Q: What does r²SCAN give for ordered W₀.₂₅Mo₀.₇₅B (Amm2, #38) (remark: metallic, and in good metals electrons carry most of the heat)?
A: The K/G is 1.60, the longitudinal sound velocity v_L is 7.68 km s⁻¹, the transverse speed of sound is 4.48 km s⁻¹, the average sound velocity is 4.97 km s⁻¹, the Debye characteristic temperature is 680 K and the minimum phonon thermal conductivity is 2.0 W m⁻¹ K⁻¹.

Q: What does r2SCAN+U give for Ba₃Fe₂SnO₉ (P3̄m1, #164) (remark: metallic, and in good metals electrons carry most of the heat)?
A: The K/G is 1.59, the longitudinal sound velocity v_L is 6.29 km s⁻¹, the transverse speed of sound is 3.68 km s⁻¹, the average sound velocity is 4.08 km s⁻¹, the Debye characteristic temperature is 516 K and the minimum phonon thermal conductivity is 1.4 W m⁻¹ K⁻¹.

Q: What does r²SCAN give for AgNiSbS₃ (P2₁2₁2₁, #19)?
A: The K/G is 3.13, the longitudinal sound velocity v_L is 3.04 km s⁻¹, the transverse speed of sound is 1.44 km s⁻¹, the average sound velocity is 1.62 km s⁻¹, the Debye characteristic temperature is 174 K and the minimum phonon thermal conductivity is 0.43 W m⁻¹ K⁻¹.

Q: What does r2SCAN+rVV10 give for C14H14MnN10 (P21/c)?
A: The K/G is 2.69, the longitudinal sound velocity v_L is 4.25 km s⁻¹, the transverse speed of sound is 2.12 km s⁻¹, the average sound velocity is 2.38 km s⁻¹, the Debye characteristic temperature is 328 K and the minimum phonon thermal conductivity is 1.0 W m⁻¹ K⁻¹.

Q: What does r²SCAN give for Ba3Lu2Zn5O11 (F-43m)?
A: The K/G is 2.34, the longitudinal sound velocity v_L is 4.98 km s⁻¹, the transverse speed of sound is 2.60 km s⁻¹, the average sound velocity is 2.90 km s⁻¹, the Debye characteristic temperature is 355 K and the minimum phonon thermal conductivity is 0.95 W m⁻¹ K⁻¹.

Q: What does r2SCAN+rVV10 give for La₈GeBi₃Te₄ (R3̄m, #166) (remark: metallic, and in good metals electrons carry most of the heat)?
A: The K/G is 1.81, the longitudinal sound velocity v_L is 3.76 km s⁻¹, the transverse speed of sound is 2.12 km s⁻¹, the average sound velocity is 2.36 km s⁻¹, the Debye characteristic temperature is 216 K and the minimum phonon thermal conductivity is 0.42 W m⁻¹ K⁻¹.

Q: What does r2SCAN+rVV10 give for ordered Mg₀.₅Hg₀.₅Se (R3m, #160)?
A: The K/G is 3.56, the longitudinal sound velocity v_L is 3.50 km s⁻¹, the transverse speed of sound is 1.58 km s⁻¹, the average sound velocity is 1.78 km s⁻¹, the Debye characteristic temperature is 176 K and the minimum phonon thermal conductivity is 0.41 W m⁻¹ K⁻¹.

Q: What does r2SCAN+U give for VOF2 (P1)?
A: The K/G is 0.66, the longitudinal sound velocity v_L is 5.13 km s⁻¹, the transverse speed of sound is 3.64 km s⁻¹, the average sound velocity is 3.94 km s⁻¹, the Debye characteristic temperature is 506 K and the minimum phonon thermal conductivity is 1.3 W m⁻¹ K⁻¹.

Task: estimate the r2SCAN+U result for Sr2FeAuO6 (C2/m).
Answer: K/G 5.80, longitudinal sound velocity v_L 5.28 km s⁻¹, transverse speed of sound 1.98 km s⁻¹, average sound velocity 2.24 km s⁻¹, Debye characteristic temperature 289 K and minimum phonon thermal conductivity 0.96 W m⁻¹ K⁻¹

Q: What does r²SCAN give for Ca₃GaAs₃ (Pnma, #62)?
A: The K/G is 1.53, the longitudinal sound velocity v_L is 4.82 km s⁻¹, the transverse speed of sound is 2.85 km s⁻¹, the average sound velocity is 3.15 km s⁻¹, the Debye characteristic temperature is 323 K and the minimum phonon thermal conductivity is 0.69 W m⁻¹ K⁻¹.

Q: What does r²SCAN give for HgAs₂O₆ (P3̄1m, #162)?
A: The K/G is 3.27, the longitudinal sound velocity v_L is 5.37 km s⁻¹, the transverse speed of sound is 2.50 km s⁻¹, the average sound velocity is 2.82 km s⁻¹, the Debye characteristic temperature is 372 K and the minimum phonon thermal conductivity is 1.1 W m⁻¹ K⁻¹.

Q: What does r²SCAN give for AgAu₂ (Cmcm, #63) (remark: metallic, and in good metals electrons carry most of the heat)?
A: The K/G is 5.27, the longitudinal sound velocity v_L is 3.26 km s⁻¹, the transverse speed of sound is 1.27 km s⁻¹, the average sound velocity is 1.44 km s⁻¹, the Debye characteristic temperature is 165 K and the minimum phonon thermal conductivity is 0.48 W m⁻¹ K⁻¹.

Q: What does r²SCAN give for SrMgAg₂Al₂ (P3̄m1, #164) (remark: metallic, and in good metals electrons carry most of the heat)?
A: The K/G is 1.68, the longitudinal sound velocity v_L is 4.63 km s⁻¹, the transverse speed of sound is 2.67 km s⁻¹, the average sound velocity is 2.96 km s⁻¹, the Debye characteristic temperature is 312 K and the minimum phonon thermal conductivity is 0.70 W m⁻¹ K⁻¹.

Task: estimate the r²SCAN result for SmNi₂B₂ (C2/c, #15) (remark: metallic, and in good metals electrons carry most of the heat).
Answer: K/G 2.46, longitudinal sound velocity v_L 5.79 km s⁻¹, transverse speed of sound 2.97 km s⁻¹, average sound velocity 3.33 km s⁻¹, Debye characteristic temperature 429 K and minimum phonon thermal conductivity 1.2 W m⁻¹ K⁻¹

Q: What does r²SCAN give for ordered Cd₀.₇₅Zn₀.₂₅O (Cmmm, #65)?
A: The K/G is 2.77, the longitudinal sound velocity v_L is 5.15 km s⁻¹, the transverse speed of sound is 2.54 km s⁻¹, the average sound velocity is 2.85 km s⁻¹, the Debye characteristic temperature is 368 K and the minimum phonon thermal conductivity is 1.1 W m⁻¹ K⁻¹.

Q: What does r2SCAN+U give for nickel sulfate (Cmcm, #63)?
A: The K/G is 1.59, the longitudinal sound velocity v_L is 6.57 km s⁻¹, the transverse speed of sound is 3.84 km s⁻¹, the average sound velocity is 4.26 km s⁻¹, the Debye characteristic temperature is 575 K and the minimum phonon thermal conductivity is 1.6 W m⁻¹ K⁻¹.

Task: estimate the r²SCAN result for RuO2 (P42/mnm).
Answer: K/G 2.42, longitudinal sound velocity v_L 7.64 km s⁻¹, transverse speed of sound 3.94 km s⁻¹, average sound velocity 4.41 km s⁻¹, Debye characteristic temperature 600 K and minimum phonon thermal conductivity 1.8 W m⁻¹ K⁻¹
Experimentally, it has a Debye temperature of 569 K (single crystal, calorimetric, T^3 term of specific heat).

Task: estimate the r²SCAN result for Hf2ZrNi4Bi2Sb2 (I-42m).
Answer: K/G 1.74, longitudinal sound velocity v_L 4.49 km s⁻¹, transverse speed of sound 2.56 km s⁻¹, average sound velocity 2.85 km s⁻¹, Debye characteristic temperature 309 K and minimum phonon thermal conductivity 0.71 W m⁻¹ K⁻¹

Task: estimate the r²SCAN result for Nb₃Mo₁₃ (Pm3̄m, #221) (remark: metallic, and in good metals electrons carry most of the heat).
Answer: K/G 2.23, longitudinal sound velocity v_L 6.43 km s⁻¹, transverse speed of sound 3.41 km s⁻¹, average sound velocity 3.81 km s⁻¹, Debye characteristic temperature 450 K and minimum phonon thermal conductivity 1.2 W m⁻¹ K⁻¹

Q: What does r²SCAN give for RuIr3Ga4 (Pmmm) (remark: metallic, and in good metals electrons carry most of the heat)?
A: The K/G is 2.46, the longitudinal sound velocity v_L is 5.09 km s⁻¹, the transverse speed of sound is 2.61 km s⁻¹, the average sound velocity is 2.93 km s⁻¹, the Debye characteristic temperature is 364 K and the minimum phonon thermal conductivity is 1.0 W m⁻¹ K⁻¹.

Q: What does r2SCAN+rVV10 give for KEuPSe₄ (P2₁/m, #11)?
A: The K/G is 2.32, the longitudinal sound velocity v_L is 2.74 km s⁻¹, the transverse speed of sound is 1.44 km s⁻¹, the average sound velocity is 1.61 km s⁻¹, the Debye characteristic temperature is 157 K and the minimum phonon thermal conductivity is 0.34 W m⁻¹ K⁻¹.

Q: What does r²SCAN give for PuOsB2 (Pnma) (remark: metallic, and in good metals electrons carry most of the heat)?
A: The K/G is 1.62, the longitudinal sound velocity v_L is 5.14 km s⁻¹, the transverse speed of sound is 2.99 km s⁻¹, the average sound velocity is 3.32 km s⁻¹, the Debye characteristic temperature is 425 K and the minimum phonon thermal conductivity is 1.1 W m⁻¹ K⁻¹.

Task: estimate the r2SCAN+U result for ZnFeIrO₆ (P3̄1c, #163).
Answer: K/G 2.41, longitudinal sound velocity v_L 5.48 km s⁻¹, transverse speed of sound 2.83 km s⁻¹, average sound velocity 3.17 km s⁻¹, Debye characteristic temperature 429 K and minimum phonon thermal conductivity 1.3 W m⁻¹ K⁻¹

Task: estimate the r2SCAN+U result for Fe2(SeO4)3 (R-3).
Answer: K/G 1.59, longitudinal sound velocity v_L 4.82 km s⁻¹, transverse speed of sound 2.82 km s⁻¹, average sound velocity 3.12 km s⁻¹, Debye characteristic temperature 383 K and minimum phonon thermal conductivity 0.99 W m⁻¹ K⁻¹

Q: What does r²SCAN give for CuCoPtS₄ (Imma, #74)?
A: The K/G is 2.03, the longitudinal sound velocity v_L is 5.52 km s⁻¹, the transverse speed of sound is 3.01 km s⁻¹, the average sound velocity is 3.36 km s⁻¹, the Debye characteristic temperature is 394 K and the minimum phonon thermal conductivity is 1.0 W m⁻¹ K⁻¹.

Task: estimate the r2SCAN+rVV10 result for Ca6P3N (R-3).
Answer: K/G 2.55, longitudinal sound velocity v_L 5.51 km s⁻¹, transverse speed of sound 2.80 km s⁻¹, average sound velocity 3.14 km s⁻¹, Debye characteristic temperature 316 K and minimum phonon thermal conductivity 0.71 W m⁻¹ K⁻¹

Q: What does r²SCAN give for SrCoNiGe₂ (I4̄m2, #119) (remark: metallic, and in good metals electrons carry most of the heat)?
A: The K/G is 1.41, the longitudinal sound velocity v_L is 4.60 km s⁻¹, the transverse speed of sound is 2.77 km s⁻¹, the average sound velocity is 3.07 km s⁻¹, the Debye characteristic temperature is 349 K and the minimum phonon thermal conductivity is 0.83 W m⁻¹ K⁻¹.

Task: estimate the r²SCAN result for Bi₃W₂SbO₁₂ (P1, #1).
Answer: K/G 1.24, longitudinal sound velocity v_L 3.63 km s⁻¹, transverse speed of sound 2.26 km s⁻¹, average sound velocity 2.49 km s⁻¹, Debye characteristic temperature 309 K and minimum phonon thermal conductivity 0.78 W m⁻¹ K⁻¹

Task: estimate the r²SCAN result for TiIrAl (P-62m) (remark: metallic, and in good metals electrons carry most of the heat).
Answer: K/G 2.15, longitudinal sound velocity v_L 5.68 km s⁻¹, transverse speed of sound 3.05 km s⁻¹, average sound velocity 3.40 km s⁻¹, Debye characteristic temperature 410 K and minimum phonon thermal conductivity 1.1 W m⁻¹ K⁻¹

Q: What does r²SCAN give for CaBiO2Cl (P21/m)?
A: The K/G is 2.38, the longitudinal sound velocity v_L is 3.83 km s⁻¹, the transverse speed of sound is 1.98 km s⁻¹, the average sound velocity is 2.22 km s⁻¹, the Debye characteristic temperature is 244 K and the minimum phonon thermal conductivity is 0.59 W m⁻¹ K⁻¹.

Task: estimate the r2SCAN+rVV10 result for Cs2Hg3S4 (Ibam).
Answer: K/G 2.20, longitudinal sound velocity v_L 2.66 km s⁻¹, transverse speed of sound 1.42 km s⁻¹, average sound velocity 1.58 km s⁻¹, Debye characteristic temperature 153 K and minimum phonon thermal conductivity 0.32 W m⁻¹ K⁻¹

Q: What does r²SCAN give for ScMg4Ag (P4/mmm) (remark: metallic, and in good metals electrons carry most of the heat)?
A: The K/G is 1.81, the longitudinal sound velocity v_L is 5.14 km s⁻¹, the transverse speed of sound is 2.90 km s⁻¹, the average sound velocity is 3.23 km s⁻¹, the Debye characteristic temperature is 347 K and the minimum phonon thermal conductivity is 0.79 W m⁻¹ K⁻¹.